Computed values

[r2SCAN] C36 ZrFe2 in P63/mmc: formation energy from the elements = -0.20 eV per atom; vs measured: ZrFe2 (Fd-3m): formation enthalpy = -75 kJ/mol (298.15 K, value recommended from a review of earlier thermodynamic measurements)
[PBEsol] Al7P2As5 in R3m, no. 160: lowest q = 0 optical phonon frequency ν_opt (minus sign if imaginary) = 41.42 cm⁻¹, one-third of the trace of the high-frequency dielectric tensor = 9.140, average lattice thermal conductivity at room temperature = 42.17 W/mK, basal-plane (⊥ c) lattice thermal conductivity at room temperature = 47.02 W/mK, lattice thermal conductivity κ_L along c at room temperature = 32.48 W/mK, directionally averaged lattice thermal conductivity at room temperature without isotope scattering = 42.17 W/mK